DFT results

We ran GGA-PBEsol on Li2CuSb (P63/mmc) and found that its lowest zone-center optical phonon frequency (negative if imaginary) is 18.92 cm^-1, its isotropically averaged linear thermal expansion coefficient (TEC) at 300 K is 16.37 ×10⁻⁶ K⁻¹, its average Grüneisen parameter at 300 K is 1.005, its Cp at 300 K is 92.24 J/(mol K) and its entropy at 298.15 K is 125.64 J/(mol K).

We ran GGA-PBEsol on hcp scandium (Sc) (P6₃/mmc) and found that its lowest zone-center optical phonon frequency (negative if imaginary) is 135.9 cm^-1, its isotropically averaged linear thermal expansion coefficient (TEC) at 300 K is 8.789 ×10⁻⁶ K⁻¹, its average Grüneisen parameter at 300 K is 0.864, its Cp at 300 K is 25.10 J/(mol K) and its entropy at 298.15 K is 34.01 J/(mol K). When Sc (P63/mmc) is measured, the linear thermal expansion coefficient is 10.2 10⁻⁶/K (polycrystal, 295 K, CRC Handbook value), the Grüneisen parameter is 1.16 (hcp (α), 298 K), the heat capacity is 25.52 J/(mol K) (α, 298 K) and the standard entropy is 8.28 cal/(mol K) (α, 298 K).